At the r2SCAN+rVV10 level, monoclinic cesium lutetium copper telluride (CsLuCuTe₃) [P2₁/m] shows a band centre from the Fermi level (filled shells, Cu 3d) of -2.40 eV, an electrons per atom (filled shells, Te 5s) of 1.8, a band centre from the Fermi level (filled shells, Te 5s) of -10.60 eV, an electrons per atom (filled shells, Te 5p) of 4.7 and a band centre from the Fermi level (filled shells, Te 5p) of -1.99 eV.
According to r2SCAN+rVV10 with HSE06 band edges, a film of Na₂PtO₂(010) on SnO₂(100) has a valence offset (film less substrate) of 2.43 eV and a conduction offset (film less substrate) of 2.76 eV.
According to hybrid DFT (HSE06), SrCdSi [I-4m2] has a calculated band gap of 0.0 eV.
According to r2SCAN+rVV10, orthorhombic Au₂BaSiS₄ [I222] has an electrons per atom (filled shells, Ba 5p) of 6.0, a band centre from the valence band top (filled shells, Ba 5p) of -13.41 eV, an electrons per atom (filled shells, Au 5d) of 9.6, a band centre from the valence band top (filled shells, Au 5d) of -3.71 eV, an electrons per atom (filled shells, Si 3p) of 2.2 and an electrons per atom (filled shells, S 3p) of 4.8.
At the DFT (PBEsol) level, TaP [Cmcm] (remark: without LO-TO splitting) shows a top optical phonon of 430 cm-1. Experimentally, TaP (I41md) has a highest zone-centre phonon of 411 cm⁻¹ (single crystal, Raman at room temperature).
According to r2SCAN+rVV10, Fm-3m Pt(111) on P2/c ZnWO4(010) has a shortest distance across of 2.20 Å and an interface dipole of 0.804 eV.
According to r2SCAN+rVV10, monoclinic cesium thallium plutonium chloride (CsTlPu₂Cl₈) [P2/m] has an energy of formation of -2.2 eV/atom.
According to r2SCAN+U, monoclinic manganese vanadium oxide (MnV₄O₁₂) [C2] has a mean phonon frequency (Mn) of 311 cm-1, a mean phonon frequency (V) of 392 cm-1 and a mean phonon frequency (O) of 435 cm-1.
According to r2SCAN+rVV10, Ba4ZnBi4 [P42/nmc] has a field gradient Vzz (Ba) of 2.61 ×10²¹ V/m², a field gradient's asymmetry (Ba) of 0.78, a quadrupole coupling size (Ba) of 14.9 MHz, a highest NQR line (Ba) of 8.17 MHz, a field gradient Vzz (Zn) of 0.75 ×10²¹ V/m² and a field gradient's asymmetry (Zn) of 0.00.
According to r2SCAN+U, monoclinic barium neptunium hafnium oxide (Ba₂NpHfO₆) [C2/m] has a mean Bader charge (Ba) of 1.57 e, a mean Bader charge (Np) of 2.47 e, a mean Bader charge (Hf) of 2.68 e and a mean Bader charge (O) of -1.38 e.
According to r2SCAN+rVV10, Pb(100) on NbSb₂(20-1) has a work of separation of 1.13 J/m², a shortest distance across of 3.12 Å and a contact potential of -1.01 eV.
According to DFT (r2SCAN), orthorhombic intermetallic Mg₅Tl₂ [Ibam] has a unscreened plasma energy of free electrons of 5.15 eV, a least unscreened plasma energy over polarisations of 4.89 eV, a lowest plasmon of 10.99 eV, a plasmonic quality −ε1/ε2 at 633 nm of 0.89, a sunlight absorbed by an opaque piece of 26 % and a daylight through a 10 nm film of 13 %.
According to DFT (r2SCAN), a neutral vacancy on the Bi sublattice in tetragonal intermetallic Y₅Ag₂Bi [I4/mcm] (Bi-rich) has a defect formation energy of 3.8 eV.
According to DFT (r2SCAN), monoclinic titanium niobium carbide (Ti₂NbC) [C2/m] has a plasma energy of 4.2 eV, a root mean square Fermi speed of 0.35 ×10⁶ m/s, a coupling weighted logarithmic mean phonon energy of 16 meV, a coupling weighted root mean square phonon energy of 25 meV, a lambda times mean square phonon energy of 410 meV² and a phonon energy below which half of lambda lies of 15 meV.
At the r2SCAN+rVV10 level, trigonal AgAsSe₂ [P3m1] shows a volume of 27 Å³/atom. In the lab, AgAsSe2 (R-3m) shows a volume of 22.54 Å³/atom (diffraction).
At the r2SCAN+U level, trigonal sodium scandium vanadium chloride (NaScVCl₆) [P-31c] shows an other spins edge below the valence band top of 2.24 eV and an other spins edge above the conduction band bottom of 0.04 eV.
According to HSE06+SOC, electrons in orthorhombic ScSbTe₃ [Pnma] has a highest power factor over relaxation time (300 K) of 7.7 ×10¹⁰ W/(m K² s), a highest power factor over relaxation time (600 K) of 14 ×10¹⁰ W/(m K² s) and a highest power factor over relaxation time (900 K) of 17 ×10¹⁰ W/(m K² s).
According to DFT (r2SCAN), triclinic CdRaAs₂O₇ [P-1] has a nearest neighbours (As–O) of 1.66 Å, a nearest neighbours (Cd–O) of 2.22 Å and a nearest neighbours (Ra–O) of 2.74 Å.
At the DFT (r2SCAN) level, orthorhombic intermetallic Ti₆Nb₅Au [Immm] shows a plasma frequency of 3.73 eV, a rms Fermi velocity of 2.55 ×10⁵ m/s, a resistivity times mean free path of 9.75 ×10⁻¹⁶ Ω m², a lowest plasma frequency of 2.95 eV, a highest plasma frequency of 4.61 eV and a resistivity times mean free path along best axis of 6.69 ×10⁻¹⁶ Ω m².
According to rev-vdW-DF2, hexagonal TiV₂Se₄Te₂ [P-6m2] has a density of states within about 0.2 eV of the Fermi level of 0.715 states/eV per atom, a spin polarisation near the Fermi level of -34.53 % and a largest spin moment on one atom of 0.846 μB.
At the DFT (r2SCAN) level, LaIr6Si4 [P-6m2] shows a mean Bader charge (La) of 1.61 e, a mean Bader charge (Ir) of -0.99 e and a mean Bader charge (Si) of 1.08 e.
At the r2SCAN+rVV10 level, Bi₂O₂Se(103) on SiGe(110) shows a work of separation of 1.54 J/m² and a shortest distance across of 1.68 Å.
According to DFT (r2SCAN), FeSbSe [P21/c] (at 300 K) has a cubic forces at classical thermal displacements percent of harmonic of 13, a four phonon percent of heat carrying phonons scattering of 2 and a tunnelling percent of conductivity of 1.
At the HSE06+SOC level, the AlGaN (68.75% Al)/AlGaN (50% Al) heterojunction on a (0001) AlN substrate (remark: this method failed a lab check: barrier for holes) shows a hole barrier from the first layer into the second of -0.162 eV.
According to DFT (r2SCAN), tetragonal intermetallic Ni₁₂Zn₃Al [P4/mmm] has a bulk modulus of 195 GPa.
According to HSE06+SOC, holes in FeRuP4 [P2/m] has a highest power factor over relaxation time (300 K) of 13 ×10¹⁰ W/(m K² s), a highest power factor over relaxation time (600 K) of 44 ×10¹⁰ W/(m K² s) and a highest power factor over relaxation time (900 K) of 76 ×10¹⁰ W/(m K² s).
According to DFT (r2SCAN), monoclinic Bi₂GeO₅ [C2/c] has an electron Frohlich coupling of 2.93, an electron polaron binding of 136 meV, an electron polaron mass of 1.4 m_e and a mean longitudinal polar phonon of 44 meV.
At the DFT (r2SCAN) level, Y2ZnSe [Cmcm] shows a mean Bader charge (Y) of 1.60 e, a mean Bader charge (Zn) of -1.58 e and a mean Bader charge (Se) of -1.62 e.
At the hybrid DFT (HSE06) level, tetragonal chromium hafnium fluoride (CrHfF₆) [I4/mmm] shows a calculated least direct gap of 3.98 eV and a calculated band gap with spin-orbit coupling of 3.89 eV.
According to DFT (r2SCAN), weberite-type NbPr₃O₇ (remark: has imaginary modes) has an electronic permittivity of 4.67, a refractive index of 2.16, a birefringence of 0.019, a reflectance below the gap of 0.135, an electronic polarisability of 21.2 Å³ per formula unit and a highest polar longitudinal frequency of 687 cm-1.
At the r2SCAN+SOC level, holes in monoclinic sodium octafluorotantalate (Na₃TaF₈) [C2/c] (remark: The holes are so heavy that they may hop rather than move in bands, which the calculation assumes) shows a Seebeck coefficient at 600 K (doping 1e+18 per cm³) of 827 μV/K, a Seebeck coefficient at 600 K (doping 1e+19 per cm³) of 629 μV/K, a Seebeck coefficient at 600 K (doping 1e+20 per cm³) of 430 μV/K and a Seebeck coefficient at 600 K (doping 1e+21 per cm³) of 230 μV/K.
At the MACE-MPA-0 (machine-learned potential) level, Ba5Ca [Amm2] shows a volume of 60 Å³/atom.